First-principles data

r²SCAN predicts that ordered LaCu2Sn1.5Ge0.5 (space group P-4m2, tetragonal) has a formation energy from the elements of -0.5 eV per atom.
HSEsol predicts that Pd3Pb (space group Pm-3m) has a formation energy from the elements of -0.5 eV per atom. Measurements on Pd3Pb (Pm-3m) find a formation enthalpy of -118 kJ/mol (by direct synthesis calorimetry).
r²SCAN gives FePt2 (space group C2/m, monoclinic) a formation energy from the elements of -0.2 eV per atom.
r²SCAN predicts that ZrNbGa (space group I4/mmm, tetragonal) has a formation energy from the elements of -0.5 eV per atom.
r2SCAN+rVV10 predicts that C11H13N5O4S (space group P-1, triclinic) has a formation energy from the elements of -0.3 eV per atom.
revPBE gives CsCu2I3 (space group Cmcm, orthorhombic) a formation energy from the elements of -0.6 eV per atom.
r²SCAN predicts that Ti3GeO8 (space group P2/m, monoclinic) has a formation energy from the elements of -2.9 eV per atom.
DFT-LDA predicts that Zn3HgS3Se (space group Amm2) (remark: doubtful: it includes the strain energy of another functional's geometry) has a formation energy from the elements of -0.7 eV per atom.
MS-B86bl predicts that PdNi4In (space group P-6m2, hexagonal) (remark: doubtful: it includes the strain energy of another functional's geometry) has a formation energy from the elements of 0.1 eV per atom.
r2SCAN+rVV10 gives C11H18N4S3 (space group P2_1, monoclinic) a formation energy from the elements of -0.1 eV per atom.
BEEF-vdW predicts that Ni6CuAgAl4 (space group I4/mmm, tetragonal) has a formation energy from the elements of -0.4 eV per atom.
r²SCAN gives K5Tl(CO3)Se3 (space group P-1, triclinic) a formation energy from the elements of -1.5 eV per atom.
r²SCAN gives ullmannite-type IrSbS a formation energy from the elements of -0.6 eV per atom.
r²SCAN gives SrAu6Si2 (space group P4/mmm, tetragonal) a formation energy from the elements of -0.3 eV per atom.
r²SCAN gives Sr2ZnGeS5 (space group Pbca) a formation energy from the elements of -1.5 eV per atom.
DFT-LDA predicts that wurtzite-stannite Cu2HgGeS4 (space group Pmn2_1, orthorhombic) has a formation energy from the elements of -0.5 eV per atom.
r²SCAN predicts that BaScHg2Al2 (space group P-3m1) has a formation energy from the elements of -0.5 eV per atom.
HSE gives YAgCuPb (space group F-43m) (remark: doubtful: it includes the strain energy of another functional's geometry) a formation energy from the elements of -0.3 eV per atom.
SCAN gives Ir3Ge7-type Mo3Sb7 a formation energy from the elements of 0.0 eV per atom.
r²SCAN gives Gd6Y6Mg3Al10Si6O48 (space group R-3, rhombohedral) a formation energy from the elements of -3.4 eV per atom.